BaB2O4 (β, R3c, hexagonal axes, Z = 18) was studied experimentally, and its unit cell volume equals 1729 Å³.
BaVCdP2O9 (Pbca, 112 atoms per cell, diffraction) was studied experimentally, and its unit cell volume equals 1526 Å³.
BaCo2Ge2 (I4/mmm, 10 atoms per cell) was studied experimentally, and its unit cell volume equals 197.1 Å³.
Ag2ZnFeF7 (Imma, Z = 4, powder) was studied experimentally, and its unit cell volume equals 590.3 Å³.